Simulation summary

Calculations on orthorhombic Ni<sub>5</sub>Pd (space group Pmmn) with r2SCAN yield a ħω_p of 6.14 eV, a √⟨v_F²⟩ of 3.72 ×10⁵ m/s, a product of resistivity and mean free path of 6.46 ×10⁻¹⁶ Ω m², a minimum plasma frequency of 5.76 eV, a maximum plasma energy ħω_p of 6.33 eV and a figure of merit ρλ along the optimal transport axis of 6.33 ×10⁻¹⁶ Ω m².

Calculations on tetragonal C<sub>12</sub>H<sub>10</sub>Br<sub>2</sub>Te (space group I4<sub>1</sub>) with r2SCAN+rVV10 yield an electron effective mass of 2.80 m0.

With r2SCAN, we obtain for orthorhombic MgSn<sub>2</sub>O<sub>3</sub> (space group Pnma) (for T = 600 K) a median speed of heat-carrying phonons along the lowest-κ direction of 1.6 km s⁻¹ and a median relaxation time τ of the heat carriers in the most thermally resistive direction of 6.5 ps.

Calculations on rhombohedral Ba<sub>2</sub>NiGe (space group R3m) with r2SCAN+rVV10 yield a Bader volume averaged over Ba sites of 46.8 Å³, a Bader volume averaged over Ni sites of 20.4 Å³ and a Bader volume averaged over Ge sites of 27.2 Å³.

Calculations on Ba3NiZn3 (space group C2/m) with r2SCAN yield a Ba 5d projected DOS at the Fermi level (states/eV per Ba atom) of 0.85, a Ni 3d projected DOS at the Fermi level (states/eV per Ni atom) of 0.40 and a Zn 3d projected DOS at the Fermi level (states/eV per Zn atom) of 0.005.

Calculations on C30H36Br2N2O4 (space group P-1) (at 0.5 GPa) with optB88-vdW yield a computed energy band gap of 1.72 eV.

With PET-OMAD-S (machine-learned potential), we obtain for rhombohedral KO<sub>3</sub>I an average volume per atom of 16.9 Å3/atom. In the lab, KO3I (P1) shows a volume of 17.76 Å³/atom (diffraction).

With r2SCAN, we obtain for La4CoSi5O18 (space group Pm) an average volume per atom of 14.6 Å3/atom.

Calculations on orthorhombic Li<sub>2</sub>PdH<sub>5</sub> (space group Cmcm) with r2SCAN yield a lightness (L*) of 70, an a* of 0.00, a CIE 1976 b* coordinate of 0.00 and a C* (CIELAB color) of 0.00.

With r2SCAN+rVV10, we obtain for monolayer arsenene on an AuIn<sub>2</sub> (111) electrode an unrelaxed interfacial cleavage energy of 0.499 J/m^2, a height of the monolayer above the substrate surface of 2.67 angstrom, a work function Φ of the contact of 4.23 eV and a change in E<sub>vac</sub> after adding the 2D layer of 0.0731 eV.

Calculations on orthorhombic SrYNi<sub>2</sub>In<sub>4</sub> (space group Amm2) with r2SCAN yield a Bader volume averaged over Sr sites of 18.5 Å³, a Bader volume averaged over Y sites of 17.8 Å³, a Bader volume averaged over Ni sites of 18.5 Å³ and a Bader volume averaged over In sites of 25.3 Å³.

Calculations on a titanium atom occupying a zirconium lattice site (next to 2 C and 4 N) in triclinic Hf<sub>3</sub>Zr<sub>3</sub>CN<sub>3</sub> (space group P1) (1-in-9 replacement) with r2SCAN yield an energy of substitution of 0.51 eV.

Calculations on Cs2S3 (space group Cmc21) with r2SCAN and r2SCAN+rVV10 yield a maximum polar LO phonon wavenumber of 466 1/cm.

Calculations on ZrCo4Ni (space group F-43m) with r2SCAN yield a Zr 4d projected DOS at the Fermi level (states/eV per Zr atom) of 0.60, a Co 3d projected DOS at the Fermi level (states/eV per Co atom) of 1.13 and a Ni 3d projected DOS at the Fermi level (states/eV per Ni atom) of 1.22.

Calculations on tetragonal HfNbSn (space group I4mm) with r2SCAN yield a bulk resistivity at room temperature of 65.7 uOhm cm.

Calculations on monoclinic Zr<sub>2</sub>CoS<sub>4</sub> (space group Cm) with PBEsol yield an electronic density of states near the Fermi level (within about 0.4 eV) of 0.454 states/eV per atom, a near-E<sub>F</sub> spin polarization of -27.61 % and a largest single-site spin moment (m<sub>max</sub>) of 0.563 μB.

Calculations on monoclinic La<sub>3</sub>Ir<sub>2</sub>Ga<sub>4</sub> (space group C2/m) with r2SCAN yield a Ga 4s orbital occupancy per atom of 1.1, an E<sub>F</sub>-referenced center of mass of the occupied Ga 4s partial DOS of -6.43 eV, a Ga 4p orbital occupancy per atom of 2.1 and an E<sub>F</sub>-referenced center of mass of the occupied Ga 4p partial DOS of -2.43 eV.

With r2SCAN, we obtain for CaMgSn (space group Pnma) an average volume per atom of 26.9 Å3/atom. In the lab, CaMgSn (Pnma) shows a volume of 26.68 Å³/atom (diffraction).

Calculations on triclinic KPu(SO<sub>4</sub>)<sub>2</sub> (space group P-1) with r2SCAN+U yield an absolute difference between majority- and minority-spin VBM energies of 2.02 eV and an energy separation between the spin-up and spin-down conduction band minima of 1.65 eV.

Calculations on tetragonal Ag<sub>2</sub>BeSnS<sub>4</sub> (space group I-4) (for T = 300 K) with r2SCAN yield an intragranular κ<sub>lat</sub> along the a axis (grain size 100 nm) of 0.80 W m-1 K-1, a κ<sub>L</sub> along b in a single 100 nm grain of 0.80 W m-1 K-1 and an intragranular κ<sub>lat</sub> along the c axis (grain size 100 nm) of 0.63 W m-1 K-1.

With MS-PBEl, we obtain for a neutral aluminum antisite on the gallium site (site 2 of 2) in tetragonal ordered IrGa<sub>0.75</sub>Al<sub>0.25</sub> (space group P4/mmm) (32 atoms per supercell, pure elements as reference) (remark: doubtful: it includes the strain energy of another functional's geometry) an E<sub>f</sub> of -1.12 eV.

With r2SCAN+rVV10, we obtain for orthorhombic FrCuAmS<sub>3</sub> (space group Cmcm) an electronic density of states at the Fermi level N(E<sub>F</sub>) of 0.41 per eV per atom.

With r2SCAN, we obtain for tetragonal ordered Ba<sub>2.5</sub>Sr<sub>0.5</sub>Mg<sub>2</sub> (space group P4/mmm) a K<sub>0</sub> of 14 GPa.

With r2SCAN, we obtain for rhombohedral Cu<sub>17</sub>In<sub>2</sub> (space group R-3m) a shear modulus of elasticity of 41 GPa and a modulus of elasticity in tension of 111 GPa.

Calculations on BaRh(PO4)2 (space group C2/m) with r2SCAN yield a magnetic ordering (Curie) temperature of 77 K, a mean-field transition temperature T<sub>MF</sub> of 160 K, a Curie–Weiss θ of 160 K and an energy span of the magnon dispersion of 150 meV.

With r2SCAN+U, we obtain for cubic UVF<sub>6</sub> (space group Fm-3m) an effective density of states in the valence band at 300 K of 1.4e+21 cm⁻³ and an energy separation to the next valence band of the same spin of 0.00 eV.

Calculations on Ba6BiSe2I3 (space group C2/m) with r2SCAN+rVV10 yield a ħω_p of 2.89 eV, a √⟨v_F²⟩ of 5.91 ×10⁵ m/s, a product of resistivity and mean free path of 35.6 ×10⁻¹⁶ Ω m², a minimum plasma frequency of 2.78 eV, a maximum plasma energy ħω_p of 2.95 eV and a figure of merit ρλ along the optimal transport axis of 34.6 ×10⁻¹⁶ Ω m².

With r2SCAN with HSE06 band edges, we obtain for Al on B's site in β-B2O3 (space group Cmc21) (in the growth that favours it most) a midgap formation energy of 1.69 eV.

Calculations on tetragonal NbGeAs (space group P4/nmm) with r2SCAN yield a ΔE<sub>f</sub> of -0.51 eV atom⁻¹.

With r2SCAN, we obtain for amorphous Co62Fe19B14Si5 (remark: a learned potential made the glass) a density (d) of 8.042 g cm⁻³, an average number of nearest neighbors per atom of 12.305, a mean bond length of 2.452 angstrom and a formation energy E<sub>f</sub> of -0.004 eV atom⁻¹.

With r2SCAN, we obtain for melt-quenched amorphous Co<sub>72</sub>Ta<sub>11</sub>Fe<sub>10</sub>Zr<sub>7</sub> (remark: a learned potential made the glass; some cells are partly ordered) a harmonic phonon specific heat at 500 K of 0.326 J/(g K) and a harmonic phonon specific heat at 600 K of 0.329 J/(g K).

Calculations on orthorhombic NiCoScF<sub>7</sub> (space group P2<sub>1</sub>2<sub>1</sub>2) with r2SCAN+U yield a theoretical density of 4.03 g cm⁻³ and an energy relative to competing phases of 19 meV atom⁻¹.